First-principles data

crystal	symmetry	lab value	functional	volume [Å^3/atom]
ScInS2	R3m	-	r2SCAN meta-GGA	22.7
C4CoKO4	I-4, No. 82	C4CoKO4 (C2/c): volume = 17.84 Å³/atom (diffraction)	HSE06 hybrid DFT	18.0